DFT results

With DFT-r2SCAN, we obtain for monoclinic B2 Ni3 Rh1 (C2/m) a ρ × λ (worst axis) of 15.2 ×10⁻¹⁶ Ω m².
With DFT-r2SCAN, we obtain for CsRb2F3 (Immm) an E_form of -2.86 eV per atom.
With DFT-r2SCAN, we obtain for cubic Au1 Cr4 S8 (F-43m) an average partial charge on gold by Bader partitioning of 0.34 e, an average partial charge on chromium by Bader partitioning of 1.39 e and an average partial charge on sulfur by Bader partitioning of -0.74 e.
With GFN1-xTB (tight binding), we obtain for orthorhombic C1 Ge7 (Pmm2) (remark: without LO-TO splitting) an ω_max(Γ) of 437 1/cm.
Calculations on trigonal Br6 Cs2 Hf1 (P-3m1) with DFT (LDA) (remark: doubtful: it includes the strain energy of another functional's geometry) yield a ΔE relative to Fm-3m of 15.62 meV/atom.
With r2SCAN+rVV10, we obtain for Bi2SbTe5 (P-3m1) a density ρ of 7.15 g/cc, an energy above the convex hull of competing phases of 5 meV/atom and a cohesive energy per atom of 2.76 eV per atom.
With DFT-r2SCAN, we obtain for orthorhombic Mn1 N1 Zr3 (Cmcm) (remark: With all its spins parallel, the crystal lies 41 meV per spin above this order in r2SCAN, which is far less than in the model. So its spins don't follow the model, and none of these values can be relied on) an average spin moment per Mn atom including induced moments of 3.27 μ_B.
With r2SCAN with HSE06 band edges, we obtain for a H self-interstitial (H_i) in triclinic H1 In1 O4 Se1 (P-1) (at the defect's most favorable μ limit) a formation energy with the Fermi level at midgap of 0.82 eV.
With r2SCAN + spin-orbit coupling, we obtain for triclinic B2 H6 Mg1 (P1) a spin-orbit-induced spin splitting in the valence band of 0.00 meV and a conduction-band spin splitting Δ_c of 0.00 meV.
Calculations on YAlO2S (P4mm) (at 300 K) with DFT-r2SCAN yield a lattice thermal conductivity (k_L) of 24 W/m-K, a κ_lat without phonon-isotope scattering of 24 W/m-K, a lattice contribution to the thermal conductivity with 100 nm grains of 13 W/m-K, a phonon thermal diffusivity of 11 mm²/s, a C_V of 2.20 MJ/(m³ K) and a C_v-weighted anharmonic phonon linewidth as % of frequency of 0.98.
Calculations on rhombohedral Ce2 Cs1 O12 P3 (R-3c) with DFT-r2SCAN yield an EFG tensor eigenvalue V_zz for Cs of -9.74 ×10²¹ V/m², an asymmetry parameter η of the Cs EFG tensor of 0.00, a magnitude of the Cs quadrupole coupling constant of 0.808 MHz, a highest NQR transition frequency for Cs of 0.173 MHz, an EFG tensor eigenvalue V_zz for Ce of -7.97 ×10²¹ V/m² and an asymmetry parameter η of the Ce EFG tensor of 0.00.
With r2SCAN+rVV10, we obtain for monoclinic O3 Te1 (C2/m) a highest phonon frequency ω_max of 726 1/cm, a frequency of the uppermost LO branch as q → 0 of 726 1/cm, a mean phonon frequency of 425 1/cm, an equivalent Debye temperature for the first phonon frequency moment of 815 K, a largest phonon band gap of 106 1/cm and a zero-point vibrational energy (ZPVE) of 79.0 meV/atom.
With optB88-vdW, we obtain for hexagonal Ga3 Sc5 (P63/mcm) an a of 8.058 angstrom and a c-axis lattice parameter of 5.920 angstrom. Measurements on Ga3 Sc5 (P63/mcm) find a = 8.067, c = 6.036 Å (Si3Mn5 type).
Calculations on cubic Pd1 Pt1 V6 (Pm-3) (1/1 SL) with PET-OMAD-S (machine-learned potential) yield an elastic Debye temperature θ_D of 443.8 K.
Calculations on hexagonal Pr1 Pt1 Si1 (P-6m2) (spin polarization neglected) with DFT-r2SCAN yield an E_form of -1.19 eV per atom.
With r2SCAN+rVV10, we obtain for monoclinic C4H4O2 (P21) a b-axis hole effective mass of 1.8 mₑ, a hole mass m_h at 9 degrees from [10−1] of 4.1 mₑ and a hole mass m_h at 30 degrees from [101] of 27 mₑ.
With r2SCAN+rVV10, we obtain for Fe3Al (100) (Fm-3m) deposited on BaWO4 (001) (I41/a) a shortest interfacial contact distance of 1.93 angstrom and an interface dipole barrier of 1.31 eV.
With r2SCAN shifted to the HSE06 gap, we obtain for orthorhombic B1 S3 Tb1 (Pna21) a long-wavelength limit of the optical refractive index n_∞ of 2.48, an ε_inf of 6.14, a real part of the complex refractive index at 589 nm of 2.61, a birefringence Δn at long wavelengths of 0.078, a birefringence at 589 nm of 0.086 and a V_d of 14.
With r2SCAN with HSE06 band edges, we obtain for an Ag self-interstitial (Ag_i) in tetragonal Ag3 Bi1 O3 (I41) (μ_i fixed by the host's decomposition phases) (remark: further charges may be stable) a formation energy (charge +1, Fermi level at VBM) of 0.10 eV and a formation energy (charge 0, Fermi level at VBM) of 2.44 eV.
With DFT-r2SCAN, we obtain for trigonal Cs2 Gd1 La1 O4 (P-3m1) a Bader volume averaged over Cs sites of 30.4 Å³, a Bader volume averaged over La sites of 19.0 Å³, a Bader volume averaged over Gd sites of 15.8 Å³ and a Bader volume averaged over O sites of 16.4 Å³.
With r2SCAN with HSE06 band edges, we obtain for a Si atom occupying a Ga lattice site (SiGa) in orthorhombic Ba1 F5 Ga1 (P212121) (remark: further charges may be stable) a PL FWHM (300 K, hole capture, initial charge 0) of 0.98 eV.
With r2SCAN+U, we obtain for brownmillerite Ca2Fe2O5 an E_form of -2.45 eV per atom. Experiment gives it a formation enthalpy of -2.4573 eV/atom (298 K).
With HSEsol, we obtain for Fe2Mo3O8 (P63mc) a m_spin(Fe) of 3.43 μ_B and a m_spin(Mo) of 0.01 μ_B. As measured, it has an ordered moment of 4.6 μB (for Fe, 4.2 K, neutron powder diffraction).
Calculations on tetragonal B2 Ga1 N2 P1 (I-4m2) (under 3 GPa) with DFT-r2SCAN yield an a of 2.976 angstrom, a c-axis lattice parameter of 12.89 angstrom, a density ρ of 4.374 g/cc, a ⟨d_NN⟩ of 1.774 angstrom, a d_min(N–first shell) of 1.707 angstrom and a longest N–neighbour distance in the first coordination sphere of 1.915 angstrom.
With DFT-r2SCAN, we obtain for VMnCoRu (F-43m) a minimum Mn–Co interatomic distance of 2.55 angstrom, a minimum V–Co interatomic distance of 2.55 angstrom and a minimum V–Ru interatomic distance of 2.55 angstrom.
With DFT-r2SCAN, we obtain for orthorhombic La2 Ni1 S5 Ti1 (Cmc21) a net spin moment of 0.00 μB/atom.
With PET-OMat-S (machine-learned potential), we obtain for orthorhombic Ge1 Si1 Sn2 (Pmm2) (under 0.5 GPa) an average volume per atom of 28.5 Å3/atom.
With DFT-r2SCAN, we obtain for rhombohedral Ag1 S8 Ti4 (R-3m) a ħω_p (intraband, unscreened) of 2.01 eV, a minimum Drude plasma frequency over polarization directions of 0.48 eV, an energy of the lowest-lying plasmon of 0.62 eV, a width of the transparent window on the high-energy side of the plasmon of 0.06 eV, a solar absorptance α_s (opaque) of 67 % and a daylight transmittance of a 10 nm film of 48 %.
Calculations on tetragonal In9 Sn1 Te6 (I4/m) with r2SCAN+rVV10 yield an ε″ (interband, 3 eV) of 21 and an ε″ (interband, 5 eV) of 5.3.
Calculations on monoclinic Pt2 S1 Te3 (C2/m) with r2SCAN+rVV10 yield a theoretical band gap in the presence of spin-orbit coupling of 0.00 eV.
Calculations on electron transport in hexagonal As1 B1 Ca3 O3 (P63/mmc) with HSE06 + spin-orbit coupling yield a Seebeck coefficient α for a doping density of 1e+18/cm³ at 900 K of -572 μV K⁻¹, a Seebeck coefficient α for a doping density of 1e+19/cm³ at 900 K of -380 μV K⁻¹, a Seebeck coefficient α for a doping density of 1e+20/cm³ at 900 K of -227 μV K⁻¹ and a Seebeck coefficient α for a doping density of 1e+21/cm³ at 900 K of -130 μV K⁻¹.
Calculations on Mg2MnTiN4 (P2/m) with DFT-r2SCAN yield an E above hull of 22 meV/atom, a cohesive energy per atom of 5.00 eV per atom and a density ρ of 4.57 g/cc.